Calculated properties

Experimentally, VO(H2PO4)2 (P4/ncc) has a volume of 9.98 Å³/atom (diffraction). VO(H2PO4)2 (#130) was studied in r2SCAN+U, where its volume equals 9.9 Å³/atom.
Within r²SCAN, GdScV2O8 (#119) is found to have a volume of 12.7 Å³/atom.
Within r2SCAN+rVV10, Sc3Te4 (Pbam) is found to have an elastic constant (C44) of 30.4 GPa, an elastic constant (C55) of 42.0 GPa and an elastic constant (C66) of 42.2 GPa.
Within self-consistent phonons (a learned potential corrected by r2SCAN, on DFT's structure as the potential relaxed it when warm), HfNb4C4N (I4/mmm) (temperature: 300) is found to have a lowest static frequency in the superlattice at 300 K by SCPH in a potential corrected to r2SCAN of 55 cm⁻¹, a static frequency of the softest mode that doubles the cell at 300 K by SCPH in a potential corrected to r2SCAN of 55 cm⁻¹, a static frequency of the lowest optical mode at Γ at 300 K by SCPH in a potential corrected to r2SCAN of 104 cm⁻¹, an anharmonicity σ, with zero-point motion, at 300 K by SCPH in a potential corrected to r2SCAN of 0.20, a volume at 300 K by SCPH in a potential corrected to r2SCAN of 11.46 Å³ per atom and a vibrational free energy at 300 K by SCPH in a potential corrected to r2SCAN of 41.7 meV per atom.